{"formula": "Fe7Co", "sg": "I4/mmm", "xc": "r²SCAN", "E above hull [meV atom⁻¹]": 5, "energy of cohesion [eV atom⁻¹]": 4.74, "electronic density of states at the Fermi level N(EF) [per eV per atom]": 0.59, "unenhanced Sommerfeld coefficient γ [mJ/(mol K²)]": 11.20, "D_calc [g/cm^3]": 8.06}
{"formula": "La6SiSe2S3", "sg": "No. 12", "xc": "r²SCAN+rVV10", "E above hull [meV atom⁻¹]": 18, "energy of cohesion [eV atom⁻¹]": 5.88, "electronic density of states at the Fermi level N(EF) [per eV per atom]": 0.39, "unenhanced Sommerfeld coefficient γ [mJ/(mol K²)]": 11.0, "D_calc [g/cm^3]": 5.70}
{"formula": "Mg2NiPdGa4", "sg": "Amm2", "xc": "r²SCAN", "E above hull [meV atom⁻¹]": 9, "energy of cohesion [eV atom⁻¹]": 3.35, "electronic density of states at the Fermi level N(EF) [per eV per atom]": 0.31, "unenhanced Sommerfeld coefficient γ [mJ/(mol K²)]": 5.76, "D_calc [g/cm^3]": 6.35}
{"formula": "Cr2Co3Ir3", "sg": "No. 6", "xc": "r²SCAN", "E above hull [meV atom⁻¹]": 64, "energy of cohesion [eV atom⁻¹]": 5.41, "electronic density of states at the Fermi level N(EF) [per eV per atom]": 0.61, "unenhanced Sommerfeld coefficient γ [mJ/(mol K²)]": 11.52, "D_calc [g/cm^3]": 14, "energy of formation including the spin-orbit interaction [eV atom⁻¹]": -0.093}
{"formula": "Sc4PdGa3", "sg": "No. 123", "xc": "r²SCAN", "E above hull [meV atom⁻¹]": 25, "energy of cohesion [eV atom⁻¹]": 4.30, "electronic density of states at the Fermi level N(EF) [per eV per atom]": 0.38, "unenhanced Sommerfeld coefficient γ [mJ/(mol K²)]": 7.12, "D_calc [g/cm^3]": 5.57}
{"formula": "V3Mn4Ge", "sg": "No. 47", "xc": "r²SCAN", "E above hull [meV atom⁻¹]": 0.0, "energy of cohesion [eV atom⁻¹]": 4.10, "electronic density of states at the Fermi level N(EF) [per eV per atom]": 0.31, "unenhanced Sommerfeld coefficient γ [mJ/(mol K²)]": 5.76, "D_calc [g/cm^3]": 6.72}
{"formula": "LiLaTl2", "sg": "No. 225", "xc": "r²SCAN", "E above hull [meV atom⁻¹]": 27, "energy of cohesion [eV atom⁻¹]": 2.86, "electronic density of states at the Fermi level N(EF) [per eV per atom]": 0.38, "unenhanced Sommerfeld coefficient γ [mJ/(mol K²)]": 3.60, "D_calc [g/cm^3]": 8.55, "energy of formation including the spin-orbit interaction [eV atom⁻¹]": -0.490}
{"formula": "TiCoPdZn", "sg": "No. 99", "xc": "r²SCAN", "E above hull [meV atom⁻¹]": 65, "energy of cohesion [eV atom⁻¹]": 4.18, "electronic density of states at the Fermi level N(EF) [per eV per atom]": 0.40, "unenhanced Sommerfeld coefficient γ [mJ/(mol K²)]": 3.80, "D_calc [g/cm^3]": 8.45}
{"formula": "La4AsSeS2", "sg": "P2/m", "xc": "r²SCAN+rVV10", "E above hull [meV atom⁻¹]": 10, "energy of cohesion [eV atom⁻¹]": 5.88, "electronic density of states at the Fermi level N(EF) [per eV per atom]": 0.45, "unenhanced Sommerfeld coefficient γ [mJ/(mol K²)]": 8.56, "D_calc [g/cm^3]": 5.95}
{"formula": "V5MoCr6", "sg": "No. 65", "xc": "r²SCAN", "E above hull [meV atom⁻¹]": 66, "energy of cohesion [eV atom⁻¹]": 4.13, "electronic density of states at the Fermi level N(EF) [per eV per atom]": 0.85, "unenhanced Sommerfeld coefficient γ [mJ/(mol K²)]": 24.1, "D_calc [g/cm^3]": 7.10}
{"formula": "ZrPtCuZn", "sg": "No. 216", "xc": "r²SCAN", "E above hull [meV atom⁻¹]": 96, "energy of cohesion [eV atom⁻¹]": 4.78, "electronic density of states at the Fermi level N(EF) [per eV per atom]": 0.59, "unenhanced Sommerfeld coefficient γ [mJ/(mol K²)]": 5.60, "D_calc [g/cm^3]": 10.95, "energy of formation including the spin-orbit interaction [eV atom⁻¹]": -0.587}
{"formula": "La10Ga5Cl4", "sg": "No. 140", "xc": "r²SCAN+rVV10", "E above hull [meV atom⁻¹]": 0.0, "energy of cohesion [eV atom⁻¹]": 4.56, "electronic density of states at the Fermi level N(EF) [per eV per atom]": 0.51, "unenhanced Sommerfeld coefficient γ [mJ/(mol K²)]": 22.6, "D_calc [g/cm^3]": 6.06}
{"formula": "Ti10AuSb5", "sg": "No. 97", "xc": "r²SCAN", "E above hull [meV atom⁻¹]": 0.0, "energy of cohesion [eV atom⁻¹]": 4.50, "electronic density of states at the Fermi level N(EF) [per eV per atom]": 0.64, "unenhanced Sommerfeld coefficient γ [mJ/(mol K²)]": 24.3, "D_calc [g/cm^3]": 7.28, "energy of formation including the spin-orbit interaction [eV atom⁻¹]": -0.573}
{"formula": "Rh6PdPt", "sg": "No. 12", "xc": "r²SCAN", "E above hull [meV atom⁻¹]": 39, "energy of cohesion [eV atom⁻¹]": 5.28, "electronic density of states at the Fermi level N(EF) [per eV per atom]": 1.38, "unenhanced Sommerfeld coefficient γ [mJ/(mol K²)]": 26.00, "D_calc [g/cm^3]": 13.58, "energy of formation including the spin-orbit interaction [eV atom⁻¹]": 0.022}
{"formula": "Ba3Pd4In2", "sg": "No. 12", "xc": "r²SCAN", "E above hull [meV atom⁻¹]": 12, "energy of cohesion [eV atom⁻¹]": 3.70, "electronic density of states at the Fermi level N(EF) [per eV per atom]": 0.47, "unenhanced Sommerfeld coefficient γ [mJ/(mol K²)]": 9.90, "D_calc [g/cm^3]": 7.19}
{"formula": "Ni3PdTe8", "sg": "No. 12", "xc": "r²SCAN+rVV10", "E above hull [meV atom⁻¹]": 40, "energy of cohesion [eV atom⁻¹]": 3.50, "electronic density of states at the Fermi level N(EF) [per eV per atom]": 0.51, "unenhanced Sommerfeld coefficient γ [mJ/(mol K²)]": 14.4, "D_calc [g/cm^3]": 7.40, "energy of formation including the spin-orbit interaction [eV atom⁻¹]": -0.234}
{"formula": "La8In2Sn", "sg": "No. 71", "xc": "r²SCAN", "E above hull [meV atom⁻¹]": 79, "energy of cohesion [eV atom⁻¹]": 4.00, "electronic density of states at the Fermi level N(EF) [per eV per atom]": 0.97, "unenhanced Sommerfeld coefficient γ [mJ/(mol K²)]": 25.1, "D_calc [g/cm^3]": 6.50, "energy of formation including the spin-orbit interaction [eV atom⁻¹]": -0.409}
{"formula": "Nb4Mo3Ir", "sg": "No. 47", "xc": "r²SCAN", "E above hull [meV atom⁻¹]": 22, "energy of cohesion [eV atom⁻¹]": 6.48, "electronic density of states at the Fermi level N(EF) [per eV per atom]": 0.66, "unenhanced Sommerfeld coefficient γ [mJ/(mol K²)]": 12.40, "D_calc [g/cm^3]": 10.69, "energy of formation including the spin-orbit interaction [eV atom⁻¹]": -0.269}
{"formula": "filled skutterudite LaFe4Sb12", "xc": "r²SCAN", "E above hull [meV atom⁻¹]": 46, "energy of cohesion [eV atom⁻¹]": 3.26, "electronic density of states at the Fermi level N(EF) [per eV per atom]": 0.23, "unenhanced Sommerfeld coefficient γ [mJ/(mol K²)]": 9.4, "D_calc [g/cm^3]": 7.84, "energy of formation including the spin-orbit interaction [eV atom⁻¹]": -0.136, "measured": "Sommerfeld coefficient = 122.1 mJ/(mol K²) (at low temperatures, by thermal-relaxation calorimetry, on a polycrystal)"}
{"formula": "LaSc5In3", "sg": "P-62m", "xc": "r²SCAN", "E above hull [meV atom⁻¹]": 50, "energy of cohesion [eV atom⁻¹]": 3.91, "electronic density of states at the Fermi level N(EF) [per eV per atom]": 0.74, "unenhanced Sommerfeld coefficient γ [mJ/(mol K²)]": 15.75, "D_calc [g/cm^3]": 5.33}
{"formula": "YMgPt2Ge2", "sg": "P-3m1", "xc": "r²SCAN", "E above hull [meV atom⁻¹]": 18, "energy of cohesion [eV atom⁻¹]": 5.08, "electronic density of states at the Fermi level N(EF) [per eV per atom]": 0.38, "unenhanced Sommerfeld coefficient γ [mJ/(mol K²)]": 5.34, "D_calc [g/cm^3]": 9.85, "energy of formation including the spin-orbit interaction [eV atom⁻¹]": -0.909}
{"formula": "Ca5Bi3", "sg": "No. 193", "xc": "r²SCAN+rVV10", "E above hull [meV atom⁻¹]": 11, "energy of cohesion [eV atom⁻¹]": 3.38, "electronic density of states at the Fermi level N(EF) [per eV per atom]": 0.10, "unenhanced Sommerfeld coefficient γ [mJ/(mol K²)]": 1.92, "D_calc [g/cm^3]": 5.36, "energy of formation including the spin-orbit interaction [eV atom⁻¹]": -1.013}
{"formula": "La2Cu3AgSn4", "sg": "No. 115", "xc": "r²SCAN", "E above hull [meV atom⁻¹]": 10, "energy of cohesion [eV atom⁻¹]": 4.03, "electronic density of states at the Fermi level N(EF) [per eV per atom]": 0.35, "unenhanced Sommerfeld coefficient γ [mJ/(mol K²)]": 8.2, "D_calc [g/cm^3]": 7.86, "energy of formation including the spin-orbit interaction [eV atom⁻¹]": -0.485}
{"formula": "Ti4RhPt3", "sg": "Pm", "xc": "r²SCAN", "E above hull [meV atom⁻¹]": 9, "energy of cohesion [eV atom⁻¹]": 6.10, "electronic density of states at the Fermi level N(EF) [per eV per atom]": 0.59, "unenhanced Sommerfeld coefficient γ [mJ/(mol K²)]": 11.12, "D_calc [g/cm^3]": 11.52, "energy of formation including the spin-orbit interaction [eV atom⁻¹]": -0.947}
{"formula": "SrLaGe2", "sg": "Pmc21", "xc": "r²SCAN", "E above hull [meV atom⁻¹]": 60, "energy of cohesion [eV atom⁻¹]": 4.16, "electronic density of states at the Fermi level N(EF) [per eV per atom]": 0.50, "unenhanced Sommerfeld coefficient γ [mJ/(mol K²)]": 4.76, "D_calc [g/cm^3]": 5.58}
{"formula": "LaPdAu4", "sg": "No. 216", "xc": "r²SCAN", "E above hull [meV atom⁻¹]": 82, "energy of cohesion [eV atom⁻¹]": 4.16, "electronic density of states at the Fermi level N(EF) [per eV per atom]": 0.59, "unenhanced Sommerfeld coefficient γ [mJ/(mol K²)]": 8.34, "D_calc [g/cm^3]": 14.32, "energy of formation including the spin-orbit interaction [eV atom⁻¹]": -0.562}
{"formula": "Sr2Pt6GeSi", "sg": "No. 12", "xc": "r²SCAN", "E above hull [meV atom⁻¹]": 64, "energy of cohesion [eV atom⁻¹]": 5.44, "electronic density of states at the Fermi level N(EF) [per eV per atom]": 0.27, "unenhanced Sommerfeld coefficient γ [mJ/(mol K²)]": 6.4, "D_calc [g/cm^3]": 11.71, "energy of formation including the spin-orbit interaction [eV atom⁻¹]": -0.775}
{"formula": "ScAgAuAl", "sg": "No. 216", "xc": "r²SCAN", "E above hull [meV atom⁻¹]": 62, "energy of cohesion [eV atom⁻¹]": 4.03, "electronic density of states at the Fermi level N(EF) [per eV per atom]": 0.37, "unenhanced Sommerfeld coefficient γ [mJ/(mol K²)]": 3.52, "D_calc [g/cm^3]": 8.93, "energy of formation including the spin-orbit interaction [eV atom⁻¹]": -0.573}
{"formula": "Mg2RhAl3", "sg": "No. 194", "xc": "r²SCAN", "E above hull [meV atom⁻¹]": 3, "energy of cohesion [eV atom⁻¹]": 3.74, "electronic density of states at the Fermi level N(EF) [per eV per atom]": 0.39, "unenhanced Sommerfeld coefficient γ [mJ/(mol K²)]": 5.52, "D_calc [g/cm^3]": 3.86}
{"formula": "BaCaMg2Ge2", "sg": "P-3m1", "xc": "r²SCAN", "E above hull [meV atom⁻¹]": 66, "energy of cohesion [eV atom⁻¹]": 3.14, "electronic density of states at the Fermi level N(EF) [per eV per atom]": 0.09, "unenhanced Sommerfeld coefficient γ [mJ/(mol K²)]": 1.32, "D_calc [g/cm^3]": 3.88}
{"formula": "Mg3ZnGa3", "sg": "No. 12", "xc": "r²SCAN", "E above hull [meV atom⁻¹]": 26, "energy of cohesion [eV atom⁻¹]": 2.30, "electronic density of states at the Fermi level N(EF) [per eV per atom]": 0.28, "unenhanced Sommerfeld coefficient γ [mJ/(mol K²)]": 4.62, "D_calc [g/cm^3]": 4.36}
{"formula": "YPt5Si2", "sg": "No. 71", "xc": "r²SCAN", "E above hull [meV atom⁻¹]": 53, "energy of cohesion [eV atom⁻¹]": 6.19, "electronic density of states at the Fermi level N(EF) [per eV per atom]": 0.38, "unenhanced Sommerfeld coefficient γ [mJ/(mol K²)]": 7.12, "D_calc [g/cm^3]": 14.13, "energy of formation including the spin-orbit interaction [eV atom⁻¹]": -0.933}